First-principles data

formula & space group & theory & remark & result & measured \\
\hline
FeCoGa2 & I4/mmm & r²SCAN & - & maximum atomic magnetic moment μ_max 2.28 μB; saturation magnetisation μ_0M_s 0.00 T; magnitude of the spin polarization at the Fermi level 0.0 % & - \\
CaFeO3 & Pnma & PBE+U & - & maximum atomic magnetic moment μ_max 3.50 μB; saturation magnetisation μ_0M_s 0.84 T; magnitude of the spin polarization at the Fermi level 100 %; E(lowest non-FM order) − E(FM) 7 meV per magnetic atom & ordered moment 3.5 μB (for Fe, the larger of two Fe moments, in a spiral model, at 15 K, by neutron diffraction, on a powder) \\
Eu2SbI & R-3m & r²SCAN+rVV10 & the magnetic order is undecided & maximum atomic magnetic moment μ_max 6.91 μB; saturation magnetisation μ_0M_s 0.00 T; magnitude of the spin polarization at the Fermi level 0.0 %; E(lowest non-FM order) − E(FM) -2 meV per magnetic atom & - \\
half-Heusler NbCoSb & - & r²SCAN & - & maximum atomic magnetic moment μ_max 0.62 μB; saturation magnetisation μ_0M_s 0.22 T; magnitude of the spin polarization at the Fermi level 92 %; E(lowest non-FM order) − E(FM) 21 meV per magnetic atom & - \\
CsFeO2 & Pnma & r²SCAN+U & - & maximum atomic magnetic moment μ_max 3.66 μB; saturation magnetisation μ_0M_s 0.00 T; E(lowest non-FM order) − E(FM) -357.1 meV per magnetic atom & CsFeO2 (Pbca): ordered moment 3.9 μB (for Fe, neutron powder diffraction) \\
NaMnPO4·3H2O & P3 & r²SCAN+U+rVV10 & - & maximum atomic magnetic moment μ_max 4.29 μB; saturation magnetisation μ_0M_s 0.00 T; E(lowest non-FM order) − E(FM) -1 meV per magnetic atom & - \\
EuPb & P4/mmm & PBE & - & maximum atomic magnetic moment μ_max 6.91 μB; saturation magnetisation μ_0M_s 0.00 T; magnitude of the spin polarization at the Fermi level 0.0 %; E(lowest non-FM order) − E(FM) -24 meV per magnetic atom & - \\
Cs2MnSnCl6 & P4/mmm & r²SCAN+rVV10 & - & maximum atomic magnetic moment μ_max 4.36 μB; saturation magnetisation μ_0M_s 0.00 T; E(lowest non-FM order) − E(FM) -33 meV per magnetic atom & - \\
ilmenite-type MnSnO3 & R-3 & r²SCAN+U & - & maximum atomic magnetic moment μ_max 4.21 μB; saturation magnetisation μ_0M_s 0.00 T; E(lowest non-FM order) − E(FM) -13 meV per magnetic atom & - \\
YbCO & C2/m & r²SCAN+rVV10 & the magnetic order is undecided & maximum atomic magnetic moment μ_max 0.92 μB; saturation magnetisation μ_0M_s 0.29 T; E(lowest non-FM order) − E(FM) 0.0 meV per magnetic atom & - \\
SrLaCuCoO5 & P4mm & r²SCAN & - & maximum atomic magnetic moment μ_max 2.55 μB; saturation magnetisation μ_0M_s 0.00 T; E(lowest non-FM order) − E(FM) -168 meV per magnetic atom & - \\
Mn2TeO6 & P-31c & r²SCAN & - & maximum atomic magnetic moment μ_max 4.21 μB; saturation magnetisation μ_0M_s 0.00 T; E(lowest non-FM order) − E(FM) -8 meV per magnetic atom & - \\
Co3Mn3W2O12 & P1 & r²SCAN+U & - & maximum atomic magnetic moment μ_max 4.16 μB; E(lowest non-FM order) − E(FM) -24 meV per magnetic atom & - \\
Ta2CrB6 & P6/mmm & r²SCAN & - & maximum atomic magnetic moment μ_max 2.40 μB; saturation magnetisation μ_0M_s 0.36 T; magnitude of the spin polarization at the Fermi level 5 %; E(lowest non-FM order) − E(FM) 14 meV per magnetic atom & - \\
CrVF6 & R-3 & r²SCAN & - & maximum atomic magnetic moment μ_max 2.43 μB; saturation magnetisation μ_0M_s 0.61 T; E(lowest non-FM order) − E(FM) 2.7 meV per magnetic atom & - \\
Li2RuRh3Ga2 & Pn-3m & r²SCAN & - & maximum atomic magnetic moment μ_max 0.81 μB; saturation magnetisation μ_0M_s 0.15 T; magnitude of the spin polarization at the Fermi level 43 %; E(lowest non-FM order) − E(FM) 19 meV per magnetic atom & - \\